* triclinic CoVO₃ (space group P-1): r2SCAN+U energy above the convex hull 15 meV per atom, ρ_calc 5.21 g/cm³
* C28H20N2O4 (space group C2/c): HSE06+D3(BJ) calculated band-gap energy 1.73 eV
* orthorhombic Ta₂Sb₂S₇ (space group Imm2), chlorine replacing sulfur (ClS), Wyckoff position 4d (0, 0.39, 0.58): r2SCAN+rVV10 with HSE06 band edges (remark: further charges may be stable) (+1/0) donor level above the valence band 0.64 eV, (+1/0) donor level below the conduction band 0.01 eV
* monoclinic C₁₃H₁₂BrF₃O₂ (space group P2₁): r2SCAN+rVV10 VB1–VB2 splitting 0.00 eV
* orthorhombic osmium diboride (space group Pmmn): DFT (r2SCAN) ε_2^inter(3 eV) 7.3, ε_2^inter(5 eV) 14
* rhombohedral Cd₄ZnSTe₄ (space group R3m): DFT (PBEsol) elastic stiffness coefficient c13 30.76 GPa, elastic stiffness coefficient c33 78.03 GPa, elastic stiffness coefficient c44 13.59 GPa, Poisson's ratio ν_H in the Hill approximation 0.343, polycrystalline P-wave velocity 3.418 km s⁻¹, polycrystalline shear wave velocity 1.673 km s⁻¹
* C9H16B9CoP2 (space group P-1): r2SCAN+rVV10 occupation n_3p per P atom 3.1, phosphorus 3p band centre (filled states only, valence band top at zero) -3.38 eV, occupation n_1s per H atom 0.8, hydrogen 1s band centre (filled states only, valence band top at zero) -4.55 eV
* CuAgP2N4 (space group I-4): SOGGA calculated E_g (direct) 2.099 eV
* Na6MnCl8 (space group Fm-3m): hybrid DFT (HSE06) ω_max(Γ) in HSE06 without LO-TO splitting 221 cm⁻¹, maximum IR mode intensity calculated with HSE06 1602 km/mol per formula unit, total IR intensity per unit volume (HSE06) 5.49 km/mol per Å³, HSE06-calculated ratio of the strongest infrared line's strength to the summed strength of all lines 82 %, position of the strongest IR peak (HSE06) 162 cm⁻¹ [measured: highest zone-centre phonon = 208 cm⁻¹ (powder, Raman)]
* trigonal ordered Ge₀.₅₆₂₅Si₀.₄₃₇₅ (space group P3m1): LAK (remark: doubtful: it includes the strain energy of another functional's geometry) formation energy from the elements 0.04 eV per atom
* orthorhombic Y₂Ni₅Si₄ (space group Fmmm): DFT (r2SCAN) real dielectric function ε_1(633 nm) 0.47, imaginary part of the dielectric constant at a wavelength of 633 nm 8.7
* monoclinic CaY₂Te₄ (space group P2/m), at a temperature of 300 K: r2SCAN+rVV10 third-order anharmonic force in classically sampled thermal configurations as a percent of the harmonic force 19, 4ph percentage of the scattering rate of heat-carrying modes 7, percent of lattice heat conduction due to interband phonon tunneling 2
* hexagonal Ca₂PdCuP₂ (space group P-6m2): hybrid DFT (HSE06) density of states within about 0.2 eV of the Fermi energy 0.165 states/eV per atom
* tetragonal Ti₄CrTc₅ (space group P4/mmm): DFT (r2SCAN) mean interband ε″ (800–2500 nm) 43
* alpha-lithium aluminum oxide (space group R-3m), positive charge carriers (holes): r2SCAN with spin–orbit coupling thermopower at 900 K for a doping level of 1e+18 cm⁻³ 856 μV/K, thermopower at 900 K for a doping level of 1e+19 cm⁻³ 658 μV/K, thermopower at 900 K for a doping level of 1e+20 cm⁻³ 460 μV/K, thermopower at 900 K for a doping level of 1e+21 cm⁻³ 266 μV/K
* tetragonal Sc₅RhPt₄ (space group P4/mmm): DFT (r2SCAN) (remark: metallic, and in good metals electrons carry most of the heat) Pugh's ratio B/G 3.48, P-wave velocity V_P 4.46 km s⁻¹, v_t 2.03 km s⁻¹, average sound velocity 2.29 km s⁻¹, Debye temperature 263 K, κ_L,min 0.70 W/(m·K)
* hexagonal magnesium boron nitride (space group P6₃/mmc): DFT (r2SCAN) shear modulus G 41.4 GPa, Young's modulus E 110 GPa, Poisson's ratio 0.33, ρ_calc 2.41 g/cm³, bulk modulus of elasticity 108 GPa, A^U 0.75 [measured: density = 2.4 g/cm³ (hexagonal, Mg3BN3(I), low-pressure phase, calculated from lattice parameters)]
* monoclinic Ca₅P₈ (space group C2/m), selenium replacing phosphorus (SeP), site multiplicity 4, Wyckoff letter i, coordinates 0.28, 0, 0.74: hybrid DFT (HSE06) (remark: further charges may be stable) (+1/-1) transition level above the valence band 1.43 eV, (+1/-1) transition level below the conduction band 0.45 eV
* rhombohedral V₂IrC (space group R3m): DFT (r2SCAN) ε_2^inter(0.5 eV) 54, ε_2^inter(0.75 eV) 87, ε_2^inter(1 eV) 56, ε_2^inter(1.25 eV) 37, ε_2^inter(1.5 eV) 53, ε_2^inter(2 eV) 38
* cubic CaLaCuIn (space group F-43m): DFT (r2SCAN) nearest-neighbour bond length d(Ca–In) 3.27 Å, nearest-neighbour bond length d(La–Cu) 3.27 Å
* TiRh (space group P4/mmm): vdW-DF3-opt2 spin moment of titanium 0.00 μ_B
* orthorhombic Ga₂GeO₅ (space group Cmcm), aluminum replacing germanium (AlGe): r2SCAN with HSE06 band edges (remark: further charges may be stable) spectral width of the emission at T = 300 K (e⁻ capture, initial q = 0) 0.75 eV
* tetragonal Gd₂O₂ICl (space group P4mm): r2SCAN+rVV10 effective density of states for holes at T = 300 K 1.1e+20 cm^-3, spacing between the uppermost valence band and the next one of like spin 0.62 eV, energy separation between the spin-up and spin-down valence-band maxima 0.09 eV
* rhombohedral NaBiIn₄S₈ (space group R3m): r2SCAN+rVV10 shifted to the HSE06 gap static index of refraction (electronic only) 2.60, high-frequency relative permittivity 6.74, refractive index at 589 nm 2.90, static electronic birefringence 0.058, birefringence at 589 nm 0.130, threshold energy for direct absorption of 1 per micrometer 1.92 eV
* tetragonal BaCa₂SbP (space group P4mm): r2SCAN+rVV10 Pugh's ratio B/G 2.48, P-wave velocity V_P 3.71 km s⁻¹, v_t 1.90 km s⁻¹, average sound velocity 2.13 km s⁻¹, Debye temperature 189 K, κ_L,min 0.37 W/(m·K)
* monoclinic Ba₃Ag₂S₄ (space group C2/m): DFT (r2SCAN) shear modulus G 22 GPa, Young's modulus E 58 GPa
* fluorite-type barium fluoride, -0.8% (110) biaxial strain: DFT (PBEsol) frequency of the lowest Γ-point optical mode (negative values denote imaginary frequencies) 183.7 cm⁻¹, lattice thermal conductivity at 300 K, averaged over x, y and z 7.112 W/(m·K), average lattice thermal conductivity of the isotopically pure crystal at 300 K 7.130 W/(m·K) [measured: unstrained BaF2 (Fm-3m): thermal conductivity = 12 W/(m K)]
* Mg2Zn3SeS4 (space group I-4m2), Al on Mg's site: r2SCAN with HSE06 band edges (+1/0) donor level above the valence band 3.48 eV, (+1/0) donor level below the conduction band 0.05 eV
* devitrite (Na₂Ca₃Si₆O₁₆), aluminum replacing silicon (AlSi), site multiplicity 2, Wyckoff letter i, coordinates 0.11, 0.9, 0.86: r2SCAN with HSE06 band edges (remark: further charges may be stable) (0/-1) acceptor level above the valence band 2.03 eV, (0/-1) acceptor level below the conduction band 4.06 eV
* hexagonal ordered Zr₀.₅Ti₀.₅B₂ (space group P6/mmm): the RPA on formation and cohesion (on r2SCAN's orbitals) (remark: from hcp Zr and hcp Ti) formation energy in the random phase approximation -1.04 eV per atom
* tetragonal Cd₂OS (space group I-42d): DFT (r2SCAN) √⟨u²⟩ per Cartesian component for Cd at 298 K 0.125 Å, √⟨u²⟩ per Cartesian component for O at 298 K 0.110 Å, √⟨u²⟩ per Cartesian component for S at 298 K 0.120 Å
* a-O₆₀Sr₂₀Ti₂₀, hydrogen interstitial defect (Hᵢ), site-averaged: hybrid DFT (HSE06) (remark: this method missed its lab check; a learned potential made the glass) vertical CTL (-1 → 0) vs. VBM 0.45 eV, -1 → 0 charge transition level below the conduction band bottom, atoms fixed in the relaxed structure of charge state -1 4.36 eV